{"formula": "ordered Cs0.75Na0.25I", "sg": "Pm-3m, No. 221", "xc": "PET-OMAD-S (machine-learned potential)", "VRH shear modulus G [GPa]": 4.58, "Hill-averaged Young's modulus [GPa]": 12.01, "maximum zone-centre phonon frequency ω_max of the modelled cell [cm-1]": 76.70, "Poisson's ratio (Hill)": 0.310, "longitudinal sound velocity vl (polycrystalline) [km/s]": 2.108, "polycrystalline transverse sound velocity [km/s]": 1.107}
{"formula": "ruthenium ditelluride (RuTe2)", "sg": "Pa-3, No. 205", "xc": "GGA-PBEsol", "VRH shear modulus G [GPa]": 84.49, "Hill-averaged Young's modulus [GPa]": 208.6, "elastic stiffness constant C11 [GPa]": 275.7, "elastic stiffness constant C12 [GPa]": 58.47, "elastic stiffness constant C44 [GPa]": 71.36, "Poisson's ratio (Hill)": 0.234}
{"formula": "α-titanium", "xc": "PET-OMAD-S (machine-learned potential)", "VRH shear modulus G [GPa]": 47.71, "Hill-averaged Young's modulus [GPa]": 124.9, "elastic stiffness constant C11 [GPa]": 174.6, "elastic stiffness constant C12 [GPa]": 79.08, "elastic stiffness constant C13 [GPa]": 69.01, "elastic stiffness constant C33 [GPa]": 195.7, "observed": "shear modulus = 44.8 GPa (polycrystal, 298 K), Young's modulus = 115.7 GPa (isotropic), C11 = 162 GPa (hexagonal, single crystal, 298 K), C12 = 90 GPa (experimental value quoted from Landolt-Börnstein), C13 = 69.4 GPa (single crystal), C33 = 181 GPa (α (hcp), single crystal, 298 K)"}
{"formula": "tin antimonide (SnSb)", "sg": "Fm-3m, No. 225", "case": "at the lattice parameters of SnAs", "xc": "PET-OMat-S (machine-learned potential)", "VRH shear modulus G [GPa]": 33.71, "Hill-averaged Young's modulus [GPa]": 92.58, "elastic stiffness constant C11 [GPa]": 266.3, "elastic stiffness constant C12 [GPa]": 49.50, "elastic stiffness constant C44 [GPa]": 11.13, "Poisson's ratio (Hill)": 0.373}
{"formula": "AgCuSi", "sg": "P63/mmc, No. 194", "xc": "PET-MAD-S 1.6 (machine-learned potential)", "VRH shear modulus G [GPa]": 12.35, "Hill-averaged Young's modulus [GPa]": 35.69, "elastic stiffness constant C11 [GPa]": 169.1, "elastic stiffness constant C12 [GPa]": 98.38, "elastic stiffness constant C13 [GPa]": 91.07, "elastic stiffness constant C33 [GPa]": 109.5}
{"formula": "BAlSbAs", "sg": "Cm, No. 8", "xc": "PET-MAD-S 1.6 (machine-learned potential)", "VRH shear modulus G [GPa]": 48.40, "Hill-averaged Young's modulus [GPa]": 119.0, "maximum zone-centre phonon frequency ω_max of the modelled cell [cm-1]": 575.9, "total energy with respect to the Pm configuration with 50% unlike-atom pairs [meV atom⁻¹]": -28.48}
{"formula": "zinc-blende beryllium telluride", "case": "+0.8% equibiaxial strain in (001)", "xc": "GGA-PBEsol", "VRH shear modulus G [GPa]": 40.79, "Hill-averaged Young's modulus [GPa]": 99.38, "elastic strain energy [meV atom⁻¹]": 0.810, "average in-plane stress (tensile positive) [GPa]": 0.858, "Poisson's ratio (Hill)": 0.218}
{"formula": "GeSi3", "sg": "P3m1", "case": "-0.5% uniaxial strain along [0001]", "xc": "GGA-PBEsol", "VRH shear modulus G [GPa]": 59.03, "Hill-averaged Young's modulus [GPa]": 145.0, "elastic stiffness constant C11 [GPa]": 177.9, "elastic stiffness constant C12 [GPa]": 50.50, "elastic stiffness constant C13 [GPa]": 34.60}
{"formula": "frohbergite (iron ditelluride)", "xc": "GGA-PBEsol", "VRH shear modulus G [GPa]": 81.68, "Hill-averaged Young's modulus [GPa]": 196.8, "Poisson's ratio (Hill)": 0.205, "longitudinal sound velocity vl (polycrystalline) [km/s]": 5.101, "polycrystalline transverse sound velocity [km/s]": 3.109, "elastic-constant Debye temperature TD [K]": 374.3}
{"formula": "ordered Ga0.5Al0.5P", "sg": "R3m, No. 160", "xc": "GGA-PBEsol", "VRH shear modulus G [GPa]": 49.22, "Hill-averaged Young's modulus [GPa]": 124.1, "elastic stiffness constant C11 [GPa]": 161.2, "elastic stiffness constant C12 [GPa]": 53.86, "elastic stiffness constant C13 [GPa]": 44.25}
{"formula": "Zr4CN3", "sg": "Pm-3m", "case": "at 7.5 GPa", "xc": "PET-MAD-S 1.6 (machine-learned potential)", "VRH shear modulus G [GPa]": 159.1, "Hill-averaged Young's modulus [GPa]": 393.7, "elastic stiffness constant C11 [GPa]": 568.3, "elastic stiffness constant C12 [GPa]": 90.10, "elastic stiffness constant C44 [GPa]": 120.5, "Poisson's ratio (Hill)": 0.237}
{"formula": "ordered Ga0.5In0.5P", "sg": "P3m1, No. 156", "xc": "PET-OMAD-S (machine-learned potential)", "VRH shear modulus G [GPa]": 34.48, "Hill-averaged Young's modulus [GPa]": 88.72, "elastic stiffness constant C11 [GPa]": 114.4, "elastic stiffness constant C12 [GPa]": 49.53, "elastic stiffness constant C13 [GPa]": 37.16, "elastic stiffness constant C33 [GPa]": 148.7}
{"formula": "ScAlN2", "sg": "P3m1", "xc": "PET-OMAD-S (machine-learned potential)", "VRH shear modulus G [GPa]": 65.65, "Hill-averaged Young's modulus [GPa]": 173.4, "elastic stiffness constant C11 [GPa]": 263.8, "elastic stiffness constant C12 [GPa]": 122.0, "elastic stiffness constant C13 [GPa]": 121.2, "elastic stiffness constant C33 [GPa]": 203.6}
{"formula": "wurtzite ZnO", "sg": "P63mc", "case": "at 4 GPa", "xc": "PET-OMAD-S (machine-learned potential)", "VRH shear modulus G [GPa]": 35.14, "Hill-averaged Young's modulus [GPa]": 98.24, "elastic stiffness constant C11 [GPa]": 208.9, "elastic stiffness constant C12 [GPa]": 142.4, "elastic stiffness constant C13 [GPa]": 126.6, "elastic stiffness constant C33 [GPa]": 231.3, "observed": "ZnO (P63mc) at ambient pressure: Young's modulus = 123.5 GPa (polycrystal, 298 K); ZnO (hexagonal, P63mc) at ambient pressure: C11 = 207 GPa (single crystal, 293 K, ultrasonic); ZnO (wurtzite, P63mc) at ambient pressure: shear modulus = 45.55 GPa (single crystal, 293 K, Hill average from single-crystal constants, ultrasonic pulse), C12 = 121 GPa; ZnO (zincite, P63mc) at ambient pressure: C13 = 104 GPa (single crystal, 298 K), C33 = 210.9 GPa (single crystal, 298 K)"}
{"formula": "fluorite cadmium(II) fluoride", "xc": "GGA-PBEsol", "VRH shear modulus G [GPa]": 31.70, "Hill-averaged Young's modulus [GPa]": 86.75, "elastic stiffness constant C11 [GPa]": 182.2, "elastic stiffness constant C12 [GPa]": 73.41, "elastic stiffness constant C44 [GPa]": 21.74, "observed": "shear modulus = 33 GPa, C11 = 182.7 GPa (fluorite, single crystal, 300 K, ultrasonic), C12 = 66.74 GPa (fluorite, single crystal, 300 K, ultrasonic), C44 = 21.8 GPa"}
{"formula": "Ge4SnSiN8", "sg": "P1", "xc": "GGA-PBE", "VRH shear modulus G [GPa]": 89.52, "Hill-averaged Young's modulus [GPa]": 229.5, "maximum zone-centre phonon frequency ω_max of the modelled cell [cm-1]": 863.5, "mixing energy relative to Ge2SiN4 and Ge2SnN4 in the Cc structure [meV atom⁻¹]": 5.033}
{"formula": "MgCd2S3", "sg": "P3m1, No. 156", "xc": "GGA-PBEsol", "VRH shear modulus G [GPa]": 17.67, "Hill-averaged Young's modulus [GPa]": 48.31, "elastic stiffness constant C11 [GPa]": 90.44, "elastic stiffness constant C12 [GPa]": 48.84, "elastic stiffness constant C13 [GPa]": 42.61}
{"formula": "rhombohedral LN", "sg": "R3c, No. 161", "case": "at p = 16 GPa", "xc": "GGA-PBEsol", "VRH shear modulus G [GPa]": 82.55, "Hill-averaged Young's modulus [GPa]": 214.7, "elastic stiffness constant C11 [GPa]": 281.6, "elastic stiffness constant C12 [GPa]": 123.0, "elastic stiffness constant C13 [GPa]": 127.3, "observed": "LiNbO3 (R3c) at ambient pressure: shear modulus = 68 GPa, Young's modulus = 170 GPa, C11 = 201.25 GPa (single crystal, constant electric field, Brillouin scattering), C12 = 55.61 GPa (single crystal, constant electric field, ultrasonic), C13 = 72 GPa"}
{"formula": "Heusler ZrNi2In", "sg": "Fm-3m", "xc": "PET-OMAD-S (machine-learned potential)", "VRH shear modulus G [GPa]": 54.71, "Hill-averaged Young's modulus [GPa]": 145.7, "elastic stiffness constant C11 [GPa]": 191.2, "elastic stiffness constant C12 [GPa]": 120.2, "elastic stiffness constant C44 [GPa]": 73.14, "Poisson's ratio (Hill)": 0.331}
{"formula": "Cd3HgTe4", "sg": "P-43m", "xc": "GGA-PBEsol", "VRH shear modulus G [GPa]": 14.47, "Hill-averaged Young's modulus [GPa]": 38.96, "elastic stiffness constant C11 [GPa]": 53.74, "elastic stiffness constant C12 [GPa]": 36.46, "elastic stiffness constant C44 [GPa]": 20.44}
{"formula": "wurtzite boron phosphide", "xc": "PET-OMAD-S (machine-learned potential)", "VRH shear modulus G [GPa]": 137.6, "Hill-averaged Young's modulus [GPa]": 321.8, "elastic stiffness constant C11 [GPa]": 359.8, "elastic stiffness constant C12 [GPa]": 80.84, "elastic stiffness constant C13 [GPa]": 42.25, "elastic stiffness constant C33 [GPa]": 412.0, "observed": "BP (F-43m): shear modulus = 136 GPa, Young's modulus = 362 GPa (polycrystal, nanoindentation)"}
{"formula": "delta′-NbN", "sg": "P63/mmc", "xc": "PET-OMAD-S (machine-learned potential)", "VRH shear modulus G [GPa]": 171.6, "Hill-averaged Young's modulus [GPa]": 430.9, "elastic stiffness constant C11 [GPa]": 504.8, "elastic stiffness constant C12 [GPa]": 194.7, "elastic stiffness constant C13 [GPa]": 178.5, "elastic stiffness constant C33 [GPa]": 534.9, "observed": "NbN (hexagonal epsilon, P63/mmc): shear modulus = 201 GPa (ceramic, 300 K, ultrasonic measurements); NbN (ε, hexagonal, P63/mmc): Young's modulus = 480 GPa"}
{"formula": "ordered Zn0.5Hg0.5Te", "sg": "P3m1, No. 156", "xc": "r²SCAN", "VRH shear modulus G [GPa]": 17.95, "Hill-averaged Young's modulus [GPa]": 47.34, "elastic stiffness constant C11 [GPa]": 66.28, "elastic stiffness constant C12 [GPa]": 32.88, "elastic stiffness constant C13 [GPa]": 26.47}
{"formula": "GeSiC2", "sg": "P-6m2", "case": "+0.75% shear strain between [11-20] and [0001]", "xc": "PBE+D3(BJ)", "VRH shear modulus G [GPa]": 54.13, "Hill-averaged Young's modulus [GPa]": 134.5, "elastic strain energy [meV atom⁻¹]": 0.022, "shear stress τ [GPa]": 0.067, "Poisson's ratio (Hill)": 0.243}
{"formula": "cubic strontium fluoride", "sg": "Fm-3m, No. 225", "case": "at p = 6 GPa", "xc": "PET-OMAD-S (machine-learned potential)", "VRH shear modulus G [GPa]": 38.45, "Hill-averaged Young's modulus [GPa]": 102.0, "elastic stiffness constant C11 [GPa]": 152.6, "elastic stiffness constant C12 [GPa]": 70.12, "elastic stiffness constant C44 [GPa]": 36.69, "Poisson's ratio (Hill)": 0.326, "observed": "SrF2 (Fm-3m) at ambient pressure: shear modulus = 35 GPa (298 K, ultrasonic pulse superposition), Young's modulus = 88 GPa (298 K); SrF2 (cubic, Fm-3m) at ambient pressure: C44 = 31.7 GPa (single crystal, 298 K), Poisson's ratio = 0.29 (293 K, polycrystal average from single-crystal data); SrF2 (fluorite, Fm-3m) at ambient pressure: C11 = 123.5 GPa (single crystal, 300 K, ultrasonic), C12 = 43.05 GPa (single crystal, 300 K, ultrasonic)"}
{"formula": "B20 cobalt monosilicide", "xc": "r²SCAN", "VRH shear modulus G [GPa]": 132.4, "Hill-averaged Young's modulus [GPa]": 336.8, "elastic stiffness constant C11 [GPa]": 416.9, "elastic stiffness constant C12 [GPa]": 159.9, "elastic stiffness constant C44 [GPa]": 135.1, "Poisson's ratio (Hill)": 0.271, "observed": "C11 = 354.3 GPa (single crystal, 6.5 K, sound velocities), C12 = 133.2 GPa (single crystal, 6.5 K, sound velocities), C44 = 118.5 GPa (single crystal, 6.5 K, sound velocities)"}
{"formula": "Li2ZnCdAs2", "sg": "P-4m2", "xc": "PET-OMAD-S (machine-learned potential)", "VRH shear modulus G [GPa]": 35.13, "Hill-averaged Young's modulus [GPa]": 86.53, "maximum zone-centre phonon frequency ω_max of the modelled cell [cm-1]": 342.8, "mixing energy relative to LiZnAs and LiCdAs in the F-43m structure [meV atom⁻¹]": 6.857, "Poisson's ratio (Hill)": 0.232, "longitudinal sound velocity vl (polycrystalline) [km/s]": 4.439}
{"formula": "AgCuAl", "sg": "P3m1, No. 156", "xc": "SevenNet-0 (machine-learned potential)", "VRH shear modulus G [GPa]": 20.56, "Hill-averaged Young's modulus [GPa]": 57.96, "elastic stiffness constant C11 [GPa]": 122.5, "elastic stiffness constant C12 [GPa]": 93.65, "elastic stiffness constant C13 [GPa]": 88.45, "elastic stiffness constant C33 [GPa]": 185.2}
{"formula": "magnesia (MgO)", "xc": "GGA-PBE", "VRH shear modulus G [GPa]": 118.0, "Hill-averaged Young's modulus [GPa]": 280.5, "elastic stiffness constant C11 [GPa]": 270.1, "elastic stiffness constant C12 [GPa]": 90.01, "elastic stiffness constant C44 [GPa]": 141.4, "observed": "shear modulus = 130.3 GPa (rock salt, single crystal, 300 K, Brillouin light scattering with XRD), Young's modulus = 310 GPa (ceramic, typical value), C11 = 297.1 GPa (single crystal, 298 K, adiabatic), C12 = 92 GPa (single crystal), C44 = 160 GPa (rocksalt, extrapolated to athermal (static) limit)"}
{"formula": "ordered Zn0.75Cd0.25Te", "sg": "P-43m, No. 215", "xc": "PET-OMAD-S (machine-learned potential)", "VRH shear modulus G [GPa]": 21.72, "Hill-averaged Young's modulus [GPa]": 56.52, "maximum zone-centre phonon frequency ω_max of the modelled cell [cm-1]": 179.5, "mixing energy relative to CdTe and ZnTe in the F-43m structure [meV atom⁻¹]": 9.249, "Poisson's ratio (Hill)": 0.301, "longitudinal sound velocity vl (polycrystalline) [km/s]": 3.640}
{"formula": "calcium cyanamide (CaCN2)", "sg": "R-3m, No. 166", "case": "-0.75% equibiaxial strain in (0001)", "xc": "GGA-PBEsol", "VRH shear modulus G [GPa]": 19.36, "Hill-averaged Young's modulus [GPa]": 53.65, "elastic stiffness constant C11 [GPa]": 106.0, "elastic stiffness constant C12 [GPa]": 41.30, "elastic stiffness constant C13 [GPa]": 59.52}
{"formula": "B3 aluminium phosphide", "xc": "GGA-PBEsol", "VRH shear modulus G [GPa]": 46.04, "Hill-averaged Young's modulus [GPa]": 117.4, "elastic stiffness constant C11 [GPa]": 128.4, "elastic stiffness constant C12 [GPa]": 66.18, "elastic stiffness constant C44 [GPa]": 59.86, "maximum zone-centre phonon frequency ω_max of the modelled cell [cm-1]": 435.0}